α-germanium telluride [R3m], biaxially strained by +2% in the (11-20) plane / LDA (remark: without LO-TO splitting) / highest zone-center phonon: 130 cm⁻¹; vs observed: unstrained GeTe (R3m): highest zone-centre phonon = 123 cm⁻¹ (Raman)
L12 ScGa3 [Pm-3m], biaxially strained by -2.25% in the (111) plane / PET-OMAD-S (machine-learned potential) (remark: without LO-TO splitting) / highest zone-center phonon: 270 cm⁻¹
Al1 B1 Ti3 [Pm-3m] / PET-OMAD-S (machine-learned potential) (remark: without LO-TO splitting) / highest zone-center phonon: 700 cm⁻¹
rock-salt calcium sulfide [Fm-3m], under 1 GPa / PBEsol (remark: without LO-TO splitting) / highest zone-center phonon: 238 cm⁻¹; vs observed: CaS (Fm-3m) at ambient pressure: highest zone-centre phonon = 229 cm⁻¹ (single crystal, infrared reflection)
antiperovskite Sc3InB [Pm-3m] / r2SCAN (remark: without LO-TO splitting) / highest zone-center phonon: 460 cm⁻¹
3C-silicon carbide, under 10 GPa / GFN1-xTB (tight binding) (remark: without LO-TO splitting) / highest zone-center phonon: 737 cm⁻¹; vs observed: SiC (3C (zinc blende), F-43m) at ambient pressure: highest zone-centre phonon = 797.5 cm⁻¹ (292 K, FTIR reflectance)
PtCu3 [Pm-3m], -1.2% uniaxial strain along [001] / PET-OMat-S (machine-learned potential) (remark: without LO-TO splitting) / highest zone-center phonon: 228 cm⁻¹
WP [I41md] / PET-OMAD-S (machine-learned potential) (remark: without LO-TO splitting) / highest zone-center phonon: 430 cm⁻¹
Cs2 Ga1 Na1 P2 [Ibam] / r2SCAN (remark: without LO-TO splitting) / highest zone-center phonon: 286 cm⁻¹
Al1 B2 P2 Sb1 [P3m1] / LDA (remark: without LO-TO splitting) / highest zone-center phonon: 720 cm⁻¹
Ga1 H1 Sn1 Sr1 [P3m1], ε_biax = +1.6% in the (0001) plane, all other strains zero / MACE-MPA-0 (machine-learned potential) (remark: without LO-TO splitting) / highest zone-center phonon: 1120 cm⁻¹
zinc-blende aluminum arsenide [F-43m] / PBE+D3(BJ) (remark: without LO-TO splitting) / highest zone-center phonon: 363 cm⁻¹; vs observed: highest zone-centre phonon = 363 cm⁻¹ (zinc blende, Raman)